As measured, SnZrSe3 (orthorhombic needle-like phase, Pnma) has a band gap of 1.07 eV (powder, diffuse reflectance). Calculations on SnZrSe$_{3}$ (C2/m, monoclinic) with HSE06 yield a calculated band gap E$_{g}$ of 1.1 eV.
With rSCAN, we obtain for LaLi$_{2}$NaSb$_{2}$ (P$\bar{3}$m1, trigonal) a calculated band gap E$_{g}$ of 0.5 eV.